Calculated properties

Tl4BiCl7 in C2/m | r2SCAN+rVV10 | V/N 30.4 Å3/atom
V5MgO12 in #5, +1% uniaxial strain along [100] | MACE-MPA-0 (machine-learned potential) | V/N 14.4 Å3/atom
ScPoBr in #59 | r2SCAN+rVV10 | V/N 31.7 Å3/atom
CdI2-type HfTe2 | vdW-DF3-opt2 | V/N 29.6 Å3/atom
ordered Sn0.125Ge0.875 in #215 | DFT (r2SCAN) | V/N 24.3 Å3/atom
Co2Mg5La4 in #10 | DFT (r2SCAN) | V/N 27.0 Å3/atom
LiSbTe2 in #99 | PET-OMat-S (machine-learned potential) | V/N 29.7 Å3/atom
HfZr2C2 in C2/m | DFT (r2SCAN) | V/N 15.5 Å3/atom
ordered In0.5Ga0.5Bi in #25 | MACE-MPA-0 (machine-learned potential) | V/N 35.7 Å3/atom
SnPbTe2 in #10 | DFT (r2SCAN) | V/N 33.7 Å3/atom
Co3WTi4 in #123 | hybrid DFT (HSE06) | V/N 13.6 Å3/atom
tilasite (CaMgAsO4F) | hybrid DFT (HSE06) | V/N 12.3 Å3/atom; vs experiment: volume = 12.11 Å³/atom (diffraction)